r2SCAN predicts that TbNi4Si in Cmmm has a TCR at 300 K of 0.38 % per K, a volume resistivity at 77 K of 2.0 μΩ-cm, a 8 nm wire resistivity at 300 K along the best of three axes of 23 μΩ-cm, a current-weighted carrier mean free path ℓ (300 K) of 8.0 nm, a Drude scattering time τ at 300 K of 16 fs and an electronic thermal conductivity κe at 300 K estimated using the Wiedemann-Franz law of 47 W/mK. LDA gives a (10-10)-oriented In3NiPd surface in P-3m1 (t_film = 7.7 Å) a theoretical Eg of 0.00 eV. r2SCAN predicts that Y6AgAl3 in P21/m has a DOS at EF of 0.81 per eV per atom. HSE06 gives AuPd2V in P4/mmm a formation enthalpy of -0.22 eV per atom. r²SCAN+rVV10 gives C16H20O2P2 in P2_1/c a mean Bader effective charge QB of C of -0.04 e, a mean Bader effective charge QB of H of 0.02 e, a mean Bader effective charge QB of P of 1.27 e and a mean Bader effective charge QB of O of -1.17 e. r2SCAN predicts that YRhAg in P63/mmc has an Y 4d contribution to N(EF) in states per eV per Y atom of 0.53, a Rh 4d contribution to N(EF) in states per eV per Rh atom of 0.43 and an Ag 4d contribution to N(EF) in states per eV per Ag atom of 0.062. r2SCAN predicts that Zn8Mg3Ca3 in Immm has a Ca 3d contribution to N(EF) in states per eV per Ca atom of 0.64 and a Zn 3d contribution to N(EF) in states per eV per Zn atom of 0.005. r2SCAN predicts that AuPd5Ca6 in Immm has a formation enthalpy of -0.70 eV per atom. r²SCAN shifted to the HSE06 gap gives Pt4Ti3Sb4 in I-42m an ordinary index no at 589 nm (E ⊥ c) of 5.51 and a refractive index nc at 589 nm of 5.42. TM gives CaSiAs2 in I-42d an electron effective mass of 0.47 m_0. r²SCAN with spin–orbit coupling gives SnIn2Se in I-42d (remark: The undoped crystal's own electrons and holes change the coefficient by 10 μV/K or more up to 10¹⁹ per cm³ at 300 K, up to 10²⁰ at 600 K and up to 10²⁰ at 900 K, and the second set's often at heavier doping and lower temperature too. Those values, of which some even have their sign reversed, hang on the gap, and on giving electrons and holes the same relaxation time. r2SCAN can close a real gap) a σa/τ (undoped, 300 K) of 0.54 ×10¹⁸ per Ω m s, a σa/τ (undoped, 600 K) of 1.5 ×10¹⁸ per Ω m s, a σa/τ (undoped, 900 K) of 2.8 ×10¹⁸ per Ω m s, a c-axis electrical conductivity per relaxation time σ/τ of the undoped material at 300 K of 0.98 ×10¹⁸ per Ω m s, a c-axis electrical conductivity per relaxation time σ/τ of the undoped material at 600 K of 2.2 ×10¹⁸ per Ω m s and a c-axis electrical conductivity per relaxation time σ/τ of the undoped material at 900 K of 3.7 ×10¹⁸ per Ω m s. r2SCAN predicts that Ta2Ti4C3As3 in C2/c has a DOS at EF with SOC of 0.35 per eV per atom. r2SCAN gives Bi4CoMn7Sb4 in P-1 a theoretical density of 8.16 g cm⁻³, an E_coh of 3.01 eV per atom and an electronic DOS g(EF) of 0.349 per eV per atom. r2SCAN gives Mg3Zn3As4 in Cm a single-crystal elastic constant C44 of 34.3 GPa, a single-crystal elastic constant C55 of 31.8 GPa, a single-crystal elastic constant C66 of 23.3 GPa, a single-crystal elastic constant C15 of 2.5 GPa, a single-crystal elastic constant C25 of 5.2 GPa and a single-crystal elastic constant C35 of -11.6 GPa. r²SCAN+rVV10 predicts that amorphous C–H (73 at.% C and 27 at.% H, 2.521 g/cm3) (remark: a learned potential made the glass; the glass is under strong stress) has a k_min(300 K) in the Cahill-Pohl model of 2.0 W/mK, a high-T Cahill-Watson-Pohl minimum thermal conductivity of 5.0 W/mK, a longitudinal sound velocity vl of 13.5 km s⁻¹ and a vT of 7.95 km s⁻¹. Experiment gives CuNd2O4 (I4/mmm) a highest zone-centre phonon of 510 cm⁻¹ (single crystal, 300 K, infrared reflectance). r²SCAN+rVV10 predicts that T′-phase CuNd2O4 (remark: without LO-TO splitting) has a top zone-centre optical mode of 520 cm⁻¹. HSE06 predicts that InGeO3 in C2/c has a theoretical Eg of 2.87 eV. r2SCAN gives Al9ZnMg2 in P4/mmm an average Bader volume of Mg of 5.8 Å3, an average Bader volume of Zn of 17.3 Å3 and an average Bader volume of Al of 19.1 Å3. r²SCAN+rVV10 gives TlI2Br6 in C2/c a Tl 6s contribution to N(EF) in states per eV per Tl atom of 0.002, a Tl 6p contribution to N(EF) in states per eV per Tl atom of 0.003, an I 5p contribution to N(EF) in states per eV per I atom of 0.77 and a Br 4p contribution to N(EF) in states per eV per Br atom of 0.23. r²SCAN+rVV10 gives amorphous C–H (61 at.% C and 39 at.% H, 1.629 g/cm3) (remark: a learned potential made the glass) a phonon heat capacity Cv(100 K) in the harmonic approximation of 0.273 J/(g K), a phonon heat capacity Cv(150 K) in the harmonic approximation of 0.455 J/(g K), a phonon heat capacity Cv(200 K) in the harmonic approximation of 0.640 J/(g K), a phonon heat capacity Cv(250 K) in the harmonic approximation of 0.830 J/(g K), a phonon heat capacity Cv(300 K) in the harmonic approximation of 1.02 J/(g K) and a phonon heat capacity Cv(400 K) in the harmonic approximation of 1.37 J/(g K). r2SCAN gives rock-salt TmS a plasma frequency of 7.33 eV, a Fermi-surface rms average of vF of 9.85 ×10⁵ m/s and a ρ0λ product of 9.54 ×10⁻¹⁶ Ω m². vdW-DF3-opt2 predicts that K5NCl2 in R-3m has a mean density of states in a window of roughly ±0.2 eV centred on EF of 0.493 states/eV per atom. r²SCAN+D3(BJ) predicts that gray As in R-3m (+1% uniaxial strain along [1-100]) has a strain energy per atom of 0.542 meV per atom and a uniaxial stress (tension positive) of 0.938 GPa. r²SCAN+rVV10 gives the TbMg(110) (Pm-3m)/RuO2(100) (P4_2/mnm) interface a work of separation per unit area of 6.56 J/m2, a shortest nearest-neighbor distance across the interface of 1.94 angstrom and a contact potential difference Φ(film) − Φ(substrate) of -2.14 eV.